SevenNet-0 (machine-learned potential) gives HfTi$_3$CN$_3$ (P4mm) an elastic constant C44 of 103.7 GPa, a Poisson's ratio (Hill average) of 0.284, a longitudinal speed of sound in a polycrystal of 7.909 km/s, a transverse speed of sound in a polycrystal of 4.346 km/s and an elastic Debye temperature of 661.2 K.

HSE06 hybrid DFT gives KClF$_2$ (P4/mmm) a computed band gap of 4.14 eV.

DFT (PBEsol) gives magnesium germanium nitride (P3m1) (+0.75% biaxial strain in the (0001) plane) an elastic constant C44 of 55.85 GPa, an energy relative to the unstrained cell of 1.257 meV/atom, a mean in-plane stress, positive in tension of 2.266 GPa, a Poisson's ratio (Hill average) of 0.272, a longitudinal speed of sound in a polycrystal of 7.239 km/s and a transverse speed of sound in a polycrystal of 4.048 km/s.

DFT-LDA gives Zr2ScB6 (R-3m) a bulk modulus of 245 GPa.

a learned potential, harmonic, on a structure that the potential relaxed and DFT didn't predicts that Ni$_4$BaSb$_4$ (Cmcm) (element: Ba) has a lowest optical phonon at Γ (negative if imaginary) by a learned potential of 11 cm⁻¹, a highest phonon at Γ without the LO shift by a learned potential of 258 cm⁻¹, a lowest phonon among the waves that double the cell (negative if imaginary) by a learned potential of 8 cm⁻¹, a most imaginary phonon (negative, or 0 if there is none) by a learned potential of 0 cm⁻¹, a top of the phonon spectrum by a learned potential of 258 cm⁻¹ and a mean phonon frequency by a learned potential of 130 cm⁻¹.

rev-vdW-DF2 predicts that a free-standing 2D crystal of 3R-niobium disulfide (R3m) (2 layers) has a cleavage energy of 0.46 J/m2.

r2SCAN+U+rVV10 gives CsFeO2 (Pnma) a density of 4.94 g/cm³.

r2SCAN meta-GGA predicts that Tc$_2$ReTa$_3$ (P4/mmm) has a density of 15.97 g/cm³, an energy above competing phases of 1 meV/atom, a cohesive energy of 7.88 eV/atom and a states at Fermi level of 0.21 per eV per atom.

r2SCAN meta-GGA gives SnInPd$_2$Ba (P4/nmm) a magnetic moment of 0.00 μB/atom.

DFT-LDA predicts that yttrium platinum antimonide (F-43m) has a volume of 22.6 Å³/atom. Experiment gives it a volume of 23.05 Å³/atom (diffraction).

r2SCAN meta-GGA gives VScSi (P4/nmm) a formation energy of -0.69 eV/atom.

r2SCAN meta-GGA gives Al$_2$CoFe (I4/mmm) a largest atomic moment of 1.96 μB, a magnetisation of 0.00 T and a size of the spin polarisation at Fermi level of 0.0 %.

r2SCAN+rVV10 predicts that NaOH·4H$_2$O (Imm2) has a density of 1.40 g/cm³, an energy above competing phases of 26 meV/atom and a cohesive energy of 3.57 eV/atom.

r2SCAN meta-GGA gives BaSrHf2O6 (I-42m) a volume of 14.1 Å³/atom.

r2SCAN meta-GGA gives SmTaO4 (C2/c) a volume of 12.9 Å³/atom.

HSE06 with spin-orbit coupling gives BiSn$_2$K$_2$As (Pca2$_1$) an overall share of the conduction edge's spins on one axis in HSE06 of 52 %, an excess of the least direct gap over the band gap with spin-orbit coupling in HSE06 of 0.05 eV and a valley splitting of the valence edge in HSE06 of 0.000 meV.